DFT results

Task: estimate the r2SCAN+rVV10 result for rhombohedral Ti$_{2}$SbTe$_{2}$ [R$\bar{3}$m].
Answer: formation energy -0.7 eV/atom

Task: estimate the r2SCAN meta-GGA result for cubic HfIr$_{2}$Zn [Fm$\bar{3}$m].
Answer: density 16.94 g/cm³, cohesive energy 6.32 eV/atom and states at Fermi level 0.08 per eV per atom

Task: estimate the HSE06 hybrid DFT result for zinc-blende CdSe [F-43m].
Answer: calculated least direct gap 1.51 eV
Experiment gives CdSe (F-43m) a band gap of 1.7 eV (sphalerite, 300 K, direct).

Task: estimate the r2SCAN+rVV10 result for tetragonal Cu$_{2}$FeGaTe$_{4}$ [P$\bar{4}$m2].
Answer: electron effective mass 1.01 m_e

Task: estimate the PBE force theorem result for Ca2CoO4 [I4/mmm] (transition: Néel).
Answer: Curie-Weiss temperature by the force theorem 716 K and magnon bandwidth by the force theorem 460 meV

Q: What does HSE (33% exact exchange) defect energies in mass action give for GaSb with 35% AlSb, doped with 10^19.38 cm⁻³ Ge, grown at 700 °C with anion share 0?
A: The log10 of the holes per cm³ is 19.38, the log10 of the solubility per cm³ is 20.14 and the supersaturation is -0.339 eV.

Task: estimate the DFT (PBE) result for tetragonal AgPaO$_{3}$ [I4$_{1}$/amd].
Answer: formation energy -2.4 eV/atom

Q: What does r2SCAN meta-GGA give for KTl2ScF6 [I4/m]?
A: The density is 5.60 g/cm³, the energy above competing phases is -3 meV/atom and the cohesive energy is 4.54 eV/atom.

Task: estimate the r2SCAN+rVV10 result for rhombohedral Li$_{8}$SnO$_{6}$ [R$\bar{3}$].
Answer: static dielectric constant 10

Task: estimate the r2SCAN meta-GGA result for RbLi2F3 [No. 63].
Answer: formation energy -3.0 eV/atom

Task: estimate the r2SCAN meta-GGA result for monoclinic FePtP$_{6}$ [C2/m].
Answer: density 5.87 g/cm³, energy above competing phases 6 meV/atom and cohesive energy 4.34 eV/atom

Q: What does DFT-LDA give for magnesite (MgCO$_{3}$) [R$\bar{3}$c] (-0.8% biaxial strain in the (10-10) plane)?
A: The volume is 9 Å³/atom.
Experimentally, unstrained MgCO3 (R-3c) has a volume of 9.32 Å³/atom (diffraction).